First-principles data

Crystal & Space group & Case & experiment & Theory & Remark & Result \\
\hline
dehydroxylated pyrophyllite (Al2Si4O11) & P-1 & - & - & r2SCAN+rVV10 & - & lattice contribution to the thermal conductivity at 300 K, maximized over direction (Boltzmann equation, r2SCAN functional) 12.13 W m⁻¹ K⁻¹; isotope effect P = κ$_{pure}$/κ$_{nat}$ − 1 on the lattice thermal conductivity at 300 K in vdW-corrected r2SCAN 0.27 % \\
SnVO$_{4}$ & I4$_{1}$md, tetragonal & - & - & r2SCAN+U and HSE06 & signs depend on the cell's orientation & piezoelectric coefficient d$_{15}$ 20.4 pC/N; piezoelectric coefficient d$_{31}$ 1.2 pC/N; piezoelectric coefficient d$_{33}$ -3.6 pC/N \\
NaPm(SO$_{4}$)$_{2}$ & P2$_{1}$/m, monoclinic & - & - & DFT-r2SCAN & - & mean atomic volume 13.2 Å3/atom \\
Li$_{2}$ReBr$_{6}$ & P-31m, trigonal & - & - & r2SCAN+rVV10 & - & crystal density 4.90 g/cm3; signed distance to the hull of all other phases (positive above) -33 meV/atom; cohesion energy 3.26 eV per atom \\
La$_{2}$TiRh$_{4}$Si$_{3}$ & P-4m2, tetragonal & - & - & DFT-r2SCAN & - & La 5d orbital occupancy per atom 2.2; occupied La 5d band center relative to the Fermi level -2.64 eV; La 4f orbital occupancy per atom 0.2; occupied La 4f band center relative to the Fermi level -2.08 eV; Ti 3d orbital occupancy per atom 2.8; occupied Ti 3d band center relative to the Fermi level -2.16 eV \\
cubic perovskite BaNbO$_{3}$ & - & at 6 GPa & BaNbO3 (Pm-3m) at ambient pressure: volume = 13.18 Å³/atom (diffraction) & SCAN & - & mean atomic volume 13.6 Å3/atom \\
ordered Mg$_{0.5}$Hg$_{0.5}$Te & I-42d, tetragonal & - & - & PET-OMat-S (machine-learned potential) & - & elastic constant C$_{44}$ 17.69 GPa; Poisson's ratio (Voigt–Reuss–Hill average) 0.342; aggregate compressional wave velocity V$_{P}$ 3.022 km/s; transverse elastic wave velocity in the polycrystal 1.482 km/s; Θ$_{D}$ (elastic) 150.6 K \\
Ba3Te2S & P-3m1 & - & - & r2SCAN+rVV10 & - & S 3p orbital occupancy per atom 5.5; normalized first moment of the occupied S 3p projected density of states about the VBM -1.50 eV \\
ZnBeO2 & I-42d & - & - & DFT-r2SCAN & - & mean atomic volume 9.0 Å3/atom \\
EuAt$_{2}$·2H$_{2}$O & C2/c, monoclinic & - & - & DFT-r2SCAN & - & Bader volume averaged over Eu sites 21.8 Å³; Bader volume averaged over O sites 16.4 Å³; Bader volume averaged over H sites 2.5 Å³; Bader volume averaged over At sites 49.9 Å³ \\
Ni3Zn3Ge & R-3m & - & - & DFT-r2SCAN & - & hyperbolic window width 0.00 eV; mean imaginary dielectric constant ε₂ due to interband transitions at wavelengths of 800 to 2500 nm 35 \\
Ge$_{3}$Se & Cmcm, orthorhombic & - & - & DFT-r2SCAN & - & mean atomic volume 20.6 Å3/atom \\
sulvanite-type copper tantalum sulfide & - & W at the Ta position ($\mathrm{W_{Ta}}$) & - & DD-RSH-CAM & - & (+1/0) defect level above the top of the valence band 1.94 eV; (+1/0) defect level below the bottom of the conduction band 1.66 eV; (0/-1) defect level above the top of the valence band 2.97 eV; (0/-1) defect level below the bottom of the conduction band 0.63 eV \\
Ba$_{2}$CdTe$_{3}$(001) surface & Pnma, orthorhombic & - & - & r2SCAN+rVV10 & - & E$_{surf}$ 0.44 J/m² \\
InGaZnO$_{4}$ (IGZO) & R3m, rhombohedral & - & InGaZnO4 (R-3m): band gap = 3.5 eV (single crystal) & DFT-HSE06 & - & calculated E$_{g}$ (direct) 2.959 eV \\
SnH$_{2}$F$_{4}$ & Cc, monoclinic & - & - & r2SCAN+rVV10 & - & F 2p orbital occupancy per atom 5.6; normalized first moment of the occupied F 2p projected density of states about the VBM -3.91 eV \\